## Na2CuBe3P3 in R3m, #160
DFT-PBEsol results
V/N: 15.7 Å^3/atom

## stishovite (SiO2) in P42/mnm, -2.4% uniaxial strain along [110]
DFT-PBEsol results
V/N: 7.7 Å^3/atom
experimental value: unstrained SiO2 (P42/mnm): volume = 7.79 Å³/atom (diffraction)

## Y2CF in R-3m, #166
DFT (r2SCAN) results
V/N: 17.9 Å^3/atom

## RbCaHF2 in P4/mmm
r²SCAN+rVV10 results
V/N: 17.4 Å^3/atom

## MnPd2F6 in Pbcn, #60
r²SCAN+U results
V/N: 13.5 Å^3/atom

## Li2ZnGe in F-43m, #216
DFT (r2SCAN) results
V/N: 14.3 Å^3/atom
experimental value: volume = 14.28 Å³/atom (diffraction)

## ZnInSnN3 in Cm, #8
DFT (r2SCAN) results
V/N: 14.2 Å^3/atom

## MnSn2F6 in P21/c, #14
r²SCAN+U results
V/N: 18.6 Å^3/atom

## BaLaPt4Ge4 in Pm, #6
DFT (r2SCAN) results
V/N: 20.2 Å^3/atom

## Nb2FeSi2 in P4/mbm, #127
DFT (r2SCAN) results
V/N: 14.7 Å^3/atom

## WMoCAl in P3m1, #156
MACE-MPA-0 (machine-learned potential) results
V/N: 13.1 Å^3/atom

## zinc-blende CdS in F-43m, #216, biaxial ε_∥ = +1%, (111) plane
Stillinger-Weber (force field) results
V/N: 25.2 Å^3/atom
experimental value: unstrained CdS (F-43m): volume = 24.81 Å³/atom (diffraction)